Within r2SCAN+U, NiBaO2 (Cmcm, no. 63) is found to have a formation energy of -2.01 eV/atom.
Within RPBE, B2 nitinol (Pm-3m, no. 221) is found to have a formation energy of -0.35 eV/atom. Experimentally, it has a formation enthalpy of -62.19 kJ/mol (solution calorimetry in liquid Al).
Within r2SCAN+rVV10, SnHf (P2_13, no. 198) is found to have a formation energy of -0.34 eV/atom.
KB3O5 (P21/c) was studied in vdW-DF2, where its formation energy equals -2.62 eV/atom. In the lab, K2B6O10 (phase not stated) shows a formation enthalpy of -1107.4 kcal/mol, or -2.6679 eV/atom (polycrystal, 298 K, solution calorimetry).
Within r2SCAN, BaCuSi2O6 (I41/acd) is found to have a formation energy of -2.69 eV/atom.
Within SevenNet-0 (machine-learned potential), NiRuBaGe2 (I-4m2, no. 119) (remark: doubtful: it relaxed to a cell whose proportions differ from the given one's by over 8%) is found to have a formation energy of -0.54 eV/atom.
Ag3Ca4Si (R-3m, no. 166) was studied in r2SCAN, where its formation energy equals -0.35 eV/atom.
Within r2SCAN, YSiSe3 (P2_1/c, no. 14) is found to have a formation energy of -1.31 eV/atom.
Within SCAN+rVV10, magnesium hafnate (R-3, no. 148) is found to have a formation energy of -3.57 eV/atom.
Within PBEsol, SnPt2Y (P6_3/mmc, no. 194) is found to have a formation energy of -1.03 eV/atom.
Cs5AuO5C (Pmm2, no. 25) was studied in r2SCAN+rVV10, where its formation energy equals -1.50 eV/atom.
Within HSE06, Sc6TeO12 (R-3, no. 148) is found to have a formation energy of -3.22 eV/atom.
Within r2SCAN, manganese borohydride (I4_1/acd, no. 142) is found to have a formation energy of -0.12 eV/atom.
ZrRhSr2O6 (C2/m, no. 12) was studied in r2SCAN, where its formation energy equals -2.73 eV/atom.
Mg6RhIn2 (P-62m) was studied in SCAN, where its formation energy equals -0.33 eV/atom.
Within rVV10, Cr2PbI6 (C2/m, no. 12) is found to have a formation energy of -0.68 eV/atom.
C6H8Cl2CuN4 (P-1) was studied in r2SCAN+rVV10, where its formation energy equals -0.15 eV/atom.
Within r2SCAN, Al2Cu2Te2SeS (P1, no. 1) is found to have a formation energy of -0.62 eV/atom.
HgSr2Ge (Pm-3m, no. 221) was studied in r2SCAN, where its formation energy equals -0.59 eV/atom.
Ga2ScZr6P3 (C2/m, no. 12) was studied in r2SCAN, where its formation energy equals -0.84 eV/atom.
MgSr2O2ClBr (I4mm, no. 107) was studied in MACE-MPA-0 (machine-learned potential), where its formation energy equals -2.65 eV/atom.
Within GAM, Mg2AgCa3 (P4/mmm, no. 123) is found to have a formation energy of -0.08 eV/atom.
CuAcOTe (P4/nmm, no. 129) was studied in vdW-DF2, where its formation energy equals -2.04 eV/atom.
Nb2SnO7 (C2/c, no. 15) was studied in r2SCAN, where its formation energy equals -2.58 eV/atom.
Ga12La5CaBa2 (R-3m, no. 166) was studied in r2SCAN+rVV10, where its formation energy equals -0.70 eV/atom.
Zn3Au5La4 (Pm, no. 6) was studied in r2SCAN, where its formation energy equals -0.77 eV/atom.
Li2BiIrO6 (R3) was studied in r2SCAN, where its formation energy equals -1.28 eV/atom.
ZnCdO2 (Pna2_1, no. 33) was studied in r2SCAN, where its formation energy equals -1.40 eV/atom.
Pb3SnSe2Te2 (P4mm) was studied in SCAN (remark: doubtful: it includes the strain energy of another functional's geometry), where its formation energy equals -0.42 eV/atom.
Within r2SCAN, Hf2SbAs (P-6m2, no. 187) is found to have a formation energy of -0.82 eV/atom.
Within r2SCAN, LuY4P5 (I4/m, no. 87) is found to have a formation energy of -1.87 eV/atom.
Within r2SCAN, ZnAu10Mg6 (P-31m, no. 162) is found to have a formation energy of -0.42 eV/atom.